crystal  space group  system  functional  remark  result  experiment
HgMnCl4  R-3m  -  r2SCAN+U+rVV10  -  conduction-band density-of-states effective mass 0.45 m_0; CB effective density of states at 300 K 7.5e+18 cm⁻³; gap to the next-higher conduction band in the same spin channel 1.74 eV; energy offset to the CBM of the other spin channel 0.04 eV; valence-band hole effective mass 3.1 m_0; DOS effective mass m*_DOS (holes) 4.1 m_0  -
AgBiFe2O8  P1, No. 1  -  r2SCAN  -  nearest-neighbour spacing d(O–O) 1.30 Å; shortest Fe–O bond length 1.74 Å; shortest Bi–O bond length 2.14 Å; shortest Ag–O bond length 2.27 Å  -
K6AgAuO2  P-6m2  -  LAK  doubtful  m_h* (harmonic average over directions) 4.149 m_0  -
SnAcRbSe3  P2_1/m, No. 11  -  r2SCAN+rVV10  -  distance to the convex hull 61 meV atom⁻¹; cohesive energy (E_coh) 4.20 eV per atom; crystallographic density D_x 5.05 g/cm^3; ΔE_f with SOC -1.489 eV per atom  -
ScLiCs2I6  P-3m1, No. 164  hole carriers  r2SCAN+SOC  -  Seebeck coefficient at 900 K and a carrier concentration of 1e+18 cm⁻³ 765 μV K⁻¹; Seebeck coefficient at 900 K and a carrier concentration of 1e+19 cm⁻³ 566 μV K⁻¹; Seebeck coefficient at 900 K and a carrier concentration of 1e+20 cm⁻³ 370 μV K⁻¹; Seebeck coefficient at 900 K and a carrier concentration of 1e+21 cm⁻³ 182 μV K⁻¹  -
Y5MgAl4  P4/mmm  -  r2SCAN  -  interband part of Im ε(ω) at a photon energy of 3 eV 13; interband part of Im ε(ω) at a photon energy of 5 eV 4.0  -
Rh3MgB2  P6/mmm, No. 191  -  r2SCAN  -  average volume per atom 12.5 Å³/atom  -
amorphous C<sub>57</sub>Si<sub>32</sub>H<sub>11</sub> (2.362 g/cm3)  -  -  r2SCAN+rVV10  a learned potential made the glass  isochoric specific heat capacity from harmonic phonons at 100 K 0.184 J/(g K); isochoric specific heat capacity from harmonic phonons at 150 K 0.355 J/(g K); isochoric specific heat capacity from harmonic phonons at 200 K 0.520 J/(g K); isochoric specific heat capacity from harmonic phonons at 250 K 0.667 J/(g K); isochoric specific heat capacity from harmonic phonons at 300 K 0.793 J/(g K); isochoric specific heat capacity from harmonic phonons at 400 K 0.987 J/(g K)  -
silver subfluoride (01-11)/zinc pyrovanadate (110) stack  -  -  r2SCAN+rVV10 with HSE06 band edges  this method failed a lab check: a barrier's change between two metals on one substrate  barrier height Φ_Bn 0.37 eV; barrier height Φ_Bp 3.08 eV  -
C14 FeBe2  P63/mmc  -  r2SCAN  -  one-dimensional rms displacement of Fe atoms at 0 K 0.037 Å; one-dimensional rms displacement of Be atoms at 0 K 0.061 Å  -
PdPrKO3  C2/m, No. 12  hole carriers  HSE06  -  Seebeck coefficient at 600 K and a carrier concentration of 1e+18 cm⁻³ 794 μV K⁻¹; Seebeck coefficient at 600 K and a carrier concentration of 1e+19 cm⁻³ 596 μV K⁻¹; Seebeck coefficient at 600 K and a carrier concentration of 1e+20 cm⁻³ 397 μV K⁻¹; Seebeck coefficient at 600 K and a carrier concentration of 1e+21 cm⁻³ 196 μV K⁻¹  -
YPSe2S2  P-1, No. 2  -  r2SCAN and r2SCAN+rVV10  -  ω_LO,max 545 1/cm  -
MnGa(001)/bismuth(01-15) stack  -  -  r2SCAN+rVV10  -  work of interfacial separation 1.59 J/m²; minimum interfacial distance 2.76 Å  -
LuCo2As2  I4/mmm  -  PBEsol+DMFT  -  max. long-lived d moment (PM state) 0.393 Bohr magnetons; largest instantaneous d-electron local moment 1.385 Bohr magnetons; quasiparticle mass enhancement 1.703  -
wurtzite-stannite CZTS  -  -  r2SCAN  -  effective mass of holes in the a direction 0.41 m_0; m_h* along c 1.8 m_0; hole effective mass along the b axis 2.4 m_0  -
alpha-bismuth tetratitanate  -  chlorine substitutional on oxygen (ClO), site 8f at 0.18 0.26 0.72, in the growth that favours it most  r2SCAN with HSE06 band edges  further charges may be stable  formation energy for E_F in the middle of the band gap 1.04 eV  -
Cu3ScIn2O6  C2/m  -  r2SCAN  -  mean separation ⟨d⟩ between indium and its 6 closest neighbors 2.186 Å; mean separation ⟨d⟩ between scandium and its 6 closest neighbors 2.136 Å  -
β-WLa2O6  -  carbon substitutional on oxygen (CO), site 4a at 0.17 0.3 0.25, in the growth that favours it most  r2SCAN with HSE06 band edges  further charges may be stable  formation energy in the -2 charge state with the Fermi level at the valence band maximum 9.74 eV  -
Rb2CeCu3F12  R-3m  -  r2SCAN+U  -  Cu 3d orbital occupancy per atom 9.1; mean energy of the filled copper 3d states measured from the valence band edge -2.63 eV; F 2p orbital occupancy per atom 5.6; mean energy of the filled fluorine 2p states measured from the valence band edge -2.76 eV  -
Sr5Ti2N6  P-1  -  HSE06  -  theoretical direct band gap 2.73 eV; bandgap calculated with spin–orbit coupling (SOC) 2.42 eV  -
PtCo  P4/nmm, No. 129  -  SevenNet-0 (machine-learned potential)  -  formation energy per atom 0.04 eV per atom  PtCo (P4/mmm): formation enthalpy -25 kJ/mol (thermochemical compilation)
α-bismuth oxide  -  on the r2SCAN structure  G₀W₀@HSE06  -  theoretical bandgap 3.87 eV  band gap 2.8 eV (α, monoclinic)
Hg3Cd2S2Se3  Cm, No. 8  -  Stillinger-Weber (force field)  -  compression modulus 57 GPa  -
chalcopyrite CdGeAs2  I-42d  electrons  r2SCAN+SOC  The undoped crystal's own electrons and holes change the coefficient by 10 μV/K or more up to 10¹⁸ per cm³ at 600 K and up to 10¹⁸ at 900 K, and the second set's often at heavier doping and lower temperature too. Those values hang on the gap, and on giving electrons and holes the same relaxation time. r2SCAN usually makes a gap too narrow. HSE06 gives these bands a gap of 0.52 eV  maximum power factor per unit relaxation time (PF/τ) at 300 K 0.52 ×10¹⁰ W/(m K² s); maximum power factor per unit relaxation time (PF/τ) at 600 K 1.6 ×10¹⁰ W/(m K² s); maximum power factor per unit relaxation time (PF/τ) at 900 K 5.1 ×10¹⁰ W/(m K² s)  -
Mo2CaO4  I4_1/amd, No. 141  +2.4% uniaxial strain along [100]  SOGGA11  -  average volume per atom 11.8 Å³/atom  -
VTa2MoC3  R3m, No. 160  -  LDA  -  mean density of states in a window of roughly ±0.2 eV centred on E_F 0.479 states/eV per atom  -
RbDyS2  R-3m  -  r2SCAN and r2SCAN+rVV10  -  ω_LO,max 297 1/cm  -
beta-plutonium sesquioxide  -  +3.6% uniaxial strain along [11-20], other dimensions held  HSE06  doubtful  theoretical bandgap 1.82 eV  -
BiCuBa  P-6m2, No. 187  -  r2SCAN+rVV10  -  Fermi-level density of states g(E_F) in the presence of SOC 0.14 per eV per atom  -
AlGa2Pt4Mg  R-3m, No. 166  -  r2SCAN  -  σ_abs/V for a small spherical nanoparticle in water at λ = 400–700 nm 24 μm²/μm³; σ_abs/V for a small spherical nanoparticle in water at λ = 700–1350 nm 3.4 μm²/μm³  -
Pt2Rh3Co2  Cmmm, No. 65  -  r2SCAN  -  EFG V_zz (Co) 3.69 ×10²¹ V/m²; η of the EFG at Co 0.04; magnitude of the Co quadrupole coupling constant 37.5 MHz; highest ν_NQR(Co) 8.04 MHz  -
Eu(NO3)3  P21/c  -  HSE06  -  theoretical bandgap 2.82 eV  -